First-principles data

r2SCAN gives Sc₃Mg₄Au₄ (space group Immm) an energy above the hull (EAH) of 53 meV atom⁻¹, an atomisation energy per atom of 3.58 eV per atom, an electronic DOS g(EF) of 0.51 per eV per atom, a γ_bare of 13.3 mJ/(mol K²), a density of 7.60 g/cm^3 and a formation energy with SOC of -0.642 eV per atom.

r2SCAN predicts that Ag₂Mn₃S₆ (space group C2/m) has an isochoric molar heat capacity at 50 K of 76 J/(mol K), an isochoric molar heat capacity at 100 K of 158 J/(mol K), an isochoric molar heat capacity at 200 K of 232 J/(mol K), an isochoric molar heat capacity at 298 K of 253 J/(mol K), an isochoric molar heat capacity at 600 K of 268 J/(mol K) and an isochoric molar heat capacity at 1000 K of 273 J/(mol K).

r2SCAN gives Sr2Ag5Al5 (space group Amm2) an energy above the hull (EAH) of 0.0 meV atom⁻¹, an atomisation energy per atom of 3.28 eV per atom, an electronic DOS g(EF) of 0.30 per eV per atom, a γ_bare of 8.4 mJ/(mol K²) and a density of 5.55 g/cm^3.

PBEsol+DMFT predicts that MgTiIrZn (space group F-43m) has a Sommerfeld parameter γ of 8.096 mJ/(mol K²).

r2SCAN+rVV10 gives amorphous Si₀.₅₂La₀.₂₅Zr₀.₂₃OxNy (N/(N+O) = 0.12) (remark: a learned potential made the glass) a phonon contribution to the entropy at 300 K of 2.12 k_B per atom and a zero-point energy of 84.3 meV atom⁻¹.

r2SCAN gives Ta₂NiAl₃ (space group R3̄m) an energy above the hull (EAH) of 11 meV atom⁻¹, an atomisation energy per atom of 5.74 eV per atom, an electronic DOS g(EF) of 0.47 per eV per atom, a γ_bare of 6.60 mJ/(mol K²), a density of 9.50 g/cm^3 and a formation energy with SOC of -0.522 eV per atom.

PBEsol+DMFT predicts that MnP-type PdSi (space group Pnma) (-1.2% uniaxial strain along [001]) has a Sommerfeld parameter γ of 1.048 mJ/(mol K²).

r2SCAN gives HfTi₂NiPd₃As₄ (space group Pm) an energy above the hull (EAH) of 19 meV atom⁻¹, an atomisation energy per atom of 4.79 eV per atom, an electronic DOS g(EF) of 0.13 per eV per atom, a γ_bare of 3.4 mJ/(mol K²), a density of 8.68 g/cm^3 and a formation energy with SOC of -0.776 eV per atom.

r2SCAN gives CuAu6Sn (space group P4/mmm) an energy above the hull (EAH) of 67 meV atom⁻¹, an atomisation energy per atom of 3.44 eV per atom, an electronic DOS g(EF) of 0.34 per eV per atom, a γ_bare of 6.40 mJ/(mol K²), a density of 16.13 g/cm^3 and a formation energy with SOC of 0.019 eV per atom.

r2SCAN predicts that Zr₄GeAs₇ (space group Pm) has an energy above the hull (EAH) of 7 meV atom⁻¹, an atomisation energy per atom of 4.83 eV per atom, an electronic DOS g(EF) of 0.18 per eV per atom, a γ_bare of 5.2 mJ/(mol K²) and a density of 6.96 g/cm^3.

r2SCAN gives BaMgGe (space group P4/nmm) a volume V at T = 300 K of 29.24 Å^3/atom, a mass density at 300 K of 4.43 g/cm^3, a static-lattice bulk modulus of 35 GPa, a B(0 K) of 34 GPa, a B(300 K) of 33 GPa and an isobaric heat capacity at 300 K of 73.2 J/(mol K). Measurements on it find a volume of 28.42 Å³/atom (diffraction) and a density of 4.56 g/cm³ (anti-PbFCl type, from cell volume, X-ray).

PET-OMAD-S (machine-learned potential) predicts that In4PAs3 (space group Pm) has a lowest optical phonon frequency at Γ (imaginary shown as negative) of 39.36 cm^-1, an average linear thermal expansion coefficient at 300 K of 6.529 ppm/K, a Grüneisen parameter at 300 K of 0.767, an isobaric heat capacity Cp at T = 300 K of 189.12 J/(mol K) and a standard entropy at 298.15 K of 300.08 J/(mol K).

r2SCAN predicts that Ba₃Nb₄O₁₂ (space group Im3̄m) has an energy above the hull (EAH) of 11 meV atom⁻¹, an atomisation energy per atom of 6.58 eV per atom, an electronic DOS g(EF) of 0.20 per eV per atom, a γ_bare of 8.7 mJ/(mol K²) and a density of 6.09 g/cm^3.

PBEsol+DMFT predicts that MnAlB (space group P2/m) has a Sommerfeld parameter γ of 6.315 mJ/(mol K²).

r2SCAN gives Mg5NiAu4 (space group P4/mmm) an energy above the hull (EAH) of 35 meV atom⁻¹, an atomisation energy per atom of 3.19 eV per atom, an electronic DOS g(EF) of 0.30 per eV per atom, a γ_bare of 7.2 mJ/(mol K²), a density of 9.60 g/cm^3 and a formation energy with SOC of -0.503 eV per atom.

r2SCAN gives Sr3Pd3Ga2 (space group Cmcm) an energy above the hull (EAH) of 44 meV atom⁻¹, an atomisation energy per atom of 3.59 eV per atom, an electronic DOS g(EF) of 0.48 per eV per atom, a γ_bare of 9.12 mJ/(mol K²) and a density of 6.21 g/cm^3.

r2SCAN gives HfNiZn (space group P6̄2m) an energy above the hull (EAH) of 0.0 meV atom⁻¹, an atomisation energy per atom of 4.60 eV per atom, an electronic DOS g(EF) of 0.63 per eV per atom, a γ_bare of 4.44 mJ/(mol K²), a density of 11.15 g/cm^3 and a formation energy with SOC of -0.443 eV per atom.

r2SCAN predicts that TiWMn₂ (space group P4/mmm) has an atomisation energy per atom of 4.83 eV per atom, an electronic DOS g(EF) of 0.24 per eV per atom, a γ_bare of 2.28 mJ/(mol K²), a density of 10.84 g/cm^3 and a formation energy with SOC of -0.049 eV per atom.

PBEsol+DMFT predicts that WCoPt6 (space group Fmmm) (on the lattice of WCoNi6) has a Sommerfeld parameter γ of 15.592 mJ/(mol K²).

r2SCAN gives YRuSi (space group Pnma) a phonon entropy at 50 K of 6.3 J/(mol K), a phonon entropy at 100 K of 26.4 J/(mol K), a phonon entropy at 200 K of 63.3 J/(mol K), a phonon entropy at 298 K of 89.7 J/(mol K), a phonon entropy at 600 K of 139.5 J/(mol K) and a phonon entropy at 1000 K of 177.3 J/(mol K).

r2SCAN+rVV10 gives amorphous Al₀.₇₃Ge₀.₂₇O₁.₆₃₅ (remark: a learned potential made the glass) a phonon contribution to the entropy at 300 K of 1.73 k_B per atom and a zero-point energy of 87.6 meV atom⁻¹.

r2SCAN predicts that V3C2 (space group P21/m) has an energy above the hull (EAH) of 89 meV atom⁻¹, an atomisation energy per atom of 6.38 eV per atom, an electronic DOS g(EF) of 0.66 per eV per atom, a γ_bare of 7.70 mJ/(mol K²) and a density of 5.75 g/cm^3.

r2SCAN predicts that double perovskite LiNd₂OsO₆ has an isochoric molar heat capacity at 50 K of 34 J/(mol K), an isochoric molar heat capacity at 100 K of 83 J/(mol K), an isochoric molar heat capacity at 200 K of 158 J/(mol K), an isochoric molar heat capacity at 298 K of 196 J/(mol K), an isochoric molar heat capacity at 600 K of 234 J/(mol K) and an isochoric molar heat capacity at 1000 K of 243 J/(mol K).

r2SCAN predicts that Mg₂VPd₉ (space group P4/mmm) has an energy above the hull (EAH) of 8 meV atom⁻¹, an atomisation energy per atom of 4.17 eV per atom, an electronic DOS g(EF) of 0.84 per eV per atom, a γ_bare of 23.6 mJ/(mol K²) and a density of 9.79 g/cm^3.

PBEsol+DMFT gives the Pt₂Ni (001) surface (space group I4₁/amd) (17.1 Å film) a Sommerfeld parameter γ of 27.021 mJ/(mol K²).

r2SCAN predicts that Mg4ZnSn (space group R-3m) has an energy above the hull (EAH) of 95 meV atom⁻¹, an atomisation energy per atom of 2.01 eV per atom, an electronic DOS g(EF) of 0.37 per eV per atom, a γ_bare of 5.28 mJ/(mol K²), a density of 3.24 g/cm^3 and a formation energy with SOC of -0.078 eV per atom.

r2SCAN gives Hf₂ZrNi₄Bi₂Sb₂ (space group I4̄2m) an isochoric molar heat capacity at 50 K of 81 J/(mol K), an isochoric molar heat capacity at 100 K of 180 J/(mol K), an isochoric molar heat capacity at 200 K of 244 J/(mol K), an isochoric molar heat capacity at 298 K of 260 J/(mol K), an isochoric molar heat capacity at 600 K of 271 J/(mol K) and an isochoric molar heat capacity at 1000 K of 273 J/(mol K).

r2SCAN predicts that Mo₂Rh₃Zn (space group P4/mmm) has an energy above the hull (EAH) of 6 meV atom⁻¹, an atomisation energy per atom of 5.13 eV per atom, an electronic DOS g(EF) of 0.55 per eV per atom, a γ_bare of 7.80 mJ/(mol K²) and a density of 11.09 g/cm^3.

PET-OMat, harmonic, at constant volume, on a structure that the potential relaxed and DFT didn't predicts that BaPbCr₂O₅ (space group P2) has a harmonic phonon heat capacity at 298 K calculated with a machine-learned potential of 180.9 J/(mol K).

r2SCAN gives Y₂Pd₃ZnSn₄ (space group P4̄m2) an energy above the hull (EAH) of 55 meV atom⁻¹, an atomisation energy per atom of 4.17 eV per atom, an electronic DOS g(EF) of 0.38 per eV per atom, a γ_bare of 9.0 mJ/(mol K²), a density of 8.02 g/cm^3 and a formation energy with SOC of -0.662 eV per atom.

r2SCAN, harmonic, at constant volume gives ScHfInN (space group P6̄m2) a Cv (r2SCAN, harmonic, T = 298 K) of 86.4 J/(mol K).

r2SCAN predicts that Ni₃Au₄ (space group I4/mmm) has an energy above the hull (EAH) of 87 meV atom⁻¹, an atomisation energy per atom of 3.86 eV per atom, an electronic DOS g(EF) of 0.73 per eV per atom, a γ_bare of 12.04 mJ/(mol K²), a density of 15.74 g/cm^3 and a formation energy with SOC of 0.074 eV per atom.